Computed values

A freestanding sheet of MoTe$_2$ (space group P6$_3$mc) (3L) was studied in rVV10 (remark: doubtful), where its surface electron affinity equals 4.0 eV. In experiments on MoTe2 (P63/mmc), the surface electron affinity is 4.14 eV (film, 5.6 nm, UPS valence edge combined with the Tauc gap). Within DFT-r2SCAN, a (1$\bar{1}$0) slab of Cu$_2$V$_2$O$_7$ (space group P$\bar{1}$) (terminated by Cu$_2$O over 3 O, from the bulk band edges) is found to have a surface electron affinity of 6.0 eV. Within DFT-r2SCAN, the (001) surface of NaSrBO3 (space group P21/c) (ending in Na over O, from the bulk band edges) is found to have a surface electron affinity of -0.3 eV. Within DFT-HSE06, a (100) slab of CsAsF$_4$ (space group C2) (slab thickness = 19.0 Å) is found to have a surface electron affinity of 1.5 eV.